Calculated properties

alpha-Mg by PET-OMAD-S (machine-learned potential) -> shear modulus (Hill average) 19.65 GPa, Young's modulus (Hill average) 49.76 GPa, elastic constant C11 62.88 GPa, elastic constant C12 25.17 GPa, elastic constant C13 18.91 GPa, elastic constant C33 67.65 GPa [observed: shear modulus 16.5 GPa (cast), Young's modulus 45 GPa (hcp, 298 K), C11 59.5 GPa (hcp), C12 26.1 GPa (hcp), C13 21.7 GPa (experimental value quoted from the AIP Handbook), C33 62 GPa (hcp, 298 K)]
CaSe [P63/mmc] by PET-OMAD-S (machine-learned potential) -> shear modulus (Hill average) 10.20 GPa, Young's modulus (Hill average) 28.12 GPa, Poisson's ratio (Hill average) 0.379